Calculated properties

Task: estimate the PBEsol result for Mg2Cd3SSe4 [R3m] (+1.5% biaxial strain in the (0001) plane) (remark: without LO-TO splitting).
Answer: top zone-centre optical mode 314 cm^-1

Task: estimate the r2SCAN+rVV10 result for tetragonal LaC2 [I4/mmm].
Answer: average volume per atom 16.9 Å³ per atom
As measured, it has a volume of 16.95 Å³/atom (diffraction).

Task: estimate the r²SCAN result for LaRu2Si2 [I4/mmm].
Answer: net magnetic moment μ 0.00 μB/atom

Task: estimate the r2SCAN+U result for MgMnSi4O10 [P4/ncc].
Answer: ⟨q_Bader⟩(Mg) 1.78 e, ⟨q_Bader⟩(Mn) 1.57 e, ⟨q_Bader⟩(Si) 3.35 e and ⟨q_Bader⟩(O) -1.68 e